Calculated properties

Compound  Symmetry  experimental value  Method  Volume per atom [A^3/atom]
rock-salt NbC  Fm-3m  volume = 11.16 Å³/atom (diffraction)  SCAN  11.2
Cu3Fe3O8  R-3m  -  DFT (r2SCAN)  10.2